First-principles data

| Compound | Space group | Case | Method | ΔHf [eV per atom] | expt. |
|---|---|---|---|---|---|
| As1 Se1 Si1 | #52 | - | HSE06+D3 | -0.29 | - |
| Ca4AuSb3 | C2/c | - | r2SCAN | -1.07 | - |
| Pb2MgSn2S5 | R-3m | - | r²SCAN+SOC | -0.67 | - |
| chalcopyrite CuInS2 | I-42d | - | r2SCAN | -0.64 | formation enthalpy -221.7 kJ/mol, or -0.5744 eV/atom |
| BGaAlP3 | P3m1 | - | vdW-DF-cx | -0.26 | - |
| rock-salt NaF | #225 | - | r2SCAN | -2.94 | formation enthalpy -576.5 kJ/mol (rocksalt, 298 K) |
| O2 Sc1 Sr1 | #11 | - | r2SCAN | -3.10 | - |
| Ta3Nb | Fm-3m | - | RPA@r²SCAN | -0.01 | - |
| F2 Zn1 | #164 | - | HSE06+D3 | -2.37 | F2 Zn1 (P42/mnm): formation enthalpy -764.4 kJ/mol (298 K, fluorine bomb calorimetry) |
| Pb3Er8Bi5Te24 | Cm | - | r²SCAN+rVV10 | -0.92 | - |
| Co3 Si1 Sn1 | #26 | - | r2SCAN | -0.13 | - |
| B1 ThAs | - | spin polarization neglected | r2SCAN | -1.60 | - |